DFT results

Calculations on rock-salt strontium monotelluride (space group No. 225) (after r2SCAN+rVV10 structural relaxation) with G0W0 and the Bethe-Salpeter equation, for the lowest exciton, which may be dark or indirect (remark: estimated for the indirect exciton, with the direct one at 3.90 eV) yield a calculated optical gap E_opt of 3.09 eV. Experiment gives SrTe (Fm-3m) a smallest direct gap of 3.6 eV (optical spectroscopy).